For O, the atomic electron affinity is 1.46 eV.

The measured atomic electron affinity of Se is 2.02 eV.

For Ce, the atomic electron affinity is 0.60 eV.

Au has an atomic electron affinity of 2.31 eV.

For Tb, the atomic electron affinity is 0.13 eV.

The measured atomic electron affinity of Nb is 0.92 eV.

The atomic electron affinity of Cu is 1.24 eV.

The atomic electron affinity of Tl is 0.32 eV.

What is the atomic electron affinity of Sr? It is 0.052 eV.

Mg has no positive atomic electron affinity: its atomic anion is unbound.